Simulation summary

crystal & symmetry & case & measured & theory & result \\
\hline
Ir2NiLa6 & P21/c & - & - & DFT (r2SCAN) & energy above hull 39 meV/atom; cohesive energy 5.21 eV/atom; states at Fermi level 1.02 per eV per atom; unenhanced Sommerfeld coefficient 21.69 mJ/(mol K²); density 7.77 g/cm³; formation energy with spin-orbit coupling -0.480 eV/atom \\
InCu2F6 & Pnnm & - & - & DFT (r2SCAN) & vibrational entropy (50 K) 28.8 J/(mol K); vibrational entropy (100 K) 84.6 J/(mol K); vibrational entropy (200 K) 185.4 J/(mol K); vibrational entropy (298 K) 260.1 J/(mol K); vibrational entropy (600 K) 406.8 J/(mol K); vibrational entropy (1000 K) 519.3 J/(mol K) \\
SnRh3Ba2 & R-3m & - & - & DFT (r2SCAN) & cohesive energy 4.36 eV/atom; states at Fermi level 0.50 per eV per atom; unenhanced Sommerfeld coefficient 7.08 mJ/(mol K²); density 8.80 g/cm³; formation energy with spin-orbit coupling -0.420 eV/atom \\
VSnPtS6 & P3m1 & - & - & PBEsol+DMFT & electronic heat capacity coefficient γ 42.516 mJ/(mol K²) \\
TbCrO4 (terbium chromate(V)) & I4122 & - & - & r2SCAN+U & isochoric heat capacity (50 K) 19.2 J/(mol K); isochoric heat capacity (100 K) 52.8 J/(mol K); isochoric heat capacity (200 K) 92.4 J/(mol K); isochoric heat capacity (298 K) 112.8 J/(mol K); isochoric heat capacity (600 K) 136.8 J/(mol K); isochoric heat capacity (1000 K) 144.6 J/(mol K) \\
Ni15Mg2Sr2 & R-3m & - & - & DFT (r2SCAN) & energy above hull 56 meV/atom; cohesive energy 4.05 eV/atom; states at Fermi level 0.96 per eV per atom; unenhanced Sommerfeld coefficient 42.8 mJ/(mol K²); density 7.23 g/cm³ \\
Ir3Y2Ge5 & Cmc21 & - & - & DFT (r2SCAN) & energy above hull 43 meV/atom; cohesive energy 5.64 eV/atom; states at Fermi level 0.36 per eV per atom; unenhanced Sommerfeld coefficient 8.5 mJ/(mol K²); density 10.51 g/cm³; formation energy with spin-orbit coupling -0.729 eV/atom \\
CsCuMnSe3 & P21/m & - & - & r2SCAN+rVV10 & energy above hull 33 meV/atom; cohesive energy 3.55 eV/atom; states at Fermi level 0.50 per eV per atom; unenhanced Sommerfeld coefficient 7.08 mJ/(mol K²); density 5.36 g/cm³ \\
Pd5Al3 co-doped with Au (6 of 20 Pd sites) and Sn (2 of 12 Al sites) & - & - & - & DFT (r2SCAN) & volume change on forming from the elements -7.04 %; heat of formation -0.660 eV/atom; energy above competing phases 0.036 eV/atom \\
BiLi & P4/mmm & - & Sommerfeld coefficient = 2.9 mJ/(mol K²) (at a low temperature, from the heat capacity, on a single crystal), density = 7.43 g/cm³ (tetragonal, X-ray) & DFT (r2SCAN) & energy above hull 17 meV/atom; cohesive energy 2.33 eV/atom; states at Fermi level 0.31 per eV per atom; unenhanced Sommerfeld coefficient 1.46 mJ/(mol K²); density 7.50 g/cm³; formation energy with spin-orbit coupling -0.387 eV/atom \\
Pd2Cu & P63/mmc & - & - & PBEsol+DMFT & electronic heat capacity coefficient γ 9.450 mJ/(mol K²) \\
LaScPd2Ga2 & P-3m1 & (10-10) surface, 3.8 Å film & - & PBEsol+DMFT & electronic heat capacity coefficient γ 16.452 mJ/(mol K²) \\